r²SCAN-L gives V₂Cr₃ [No. 139] an E_f of -0.05 eV per atom. AM05 predicts that Pt₂Ge₂TeS [No. 4] (remark: doubtful: it includes the strain energy of another functional's geometry) has an E_f of -0.46 eV per atom. DFT-r2SCAN gives SrMg₂Cu₄ [No. 140] an E_f of -0.05 eV per atom. vdW-DF predicts that Y₂ScInN₄ [No. 65] has an E_f of -1.48 eV per atom. DFT-PBEsol predicts that TiMo₂B₄ [No. 71] has an E_f of -0.79 eV per atom. r²SCAN+U predicts that MnNpO₄ [No. 65] has an E_f of -2.67 eV per atom. When CoTe6O13 (R-3) is measured, the formation enthalpy is -2213 kJ/mol (at 298 K, by acid-solution calorimetry). r²SCAN+U gives CoTe₆O₁₃ [No. 148] an E_f of -1.18 eV per atom. DFT-r2SCAN predicts that Ni₂Rh [No. 139] has an E_f of 0.02 eV per atom. r²SCAN+rVV10 gives VHSe [No. 11] an E_f of -0.51 eV per atom. r²SCAN+U gives CeNi2F8 [C2/m] an E_f of -2.85 eV per atom. DFT-PBEsol gives InAl2As3 [Cc] an E_f of -0.35 eV per atom. r²SCAN+rVV10 predicts that Cs₂Bi₃ [No. 69] has an E_f of -0.43 eV per atom. When CePO4 (P21/c) is measured, the formation enthalpy is -1964 kJ/mol, or -3.392 eV/atom (powder, 298 K, oxide melt solution calorimetry). r²SCAN+U gives hexagonal CePO₄ an E_f of -3.34 eV per atom. r²SCAN+rVV10 predicts that BaAg2GeS4 [I222] (remark: doubtful: it includes the strain energy of another functional's geometry) has an E_f of -0.98 eV per atom. DFT-r2SCAN gives MoPdAg₂ [No. 11] an E_f of -0.03 eV per atom. r²SCAN+rVV10 gives NbIBr₃Cl [No. 2] an E_f of -1.02 eV per atom.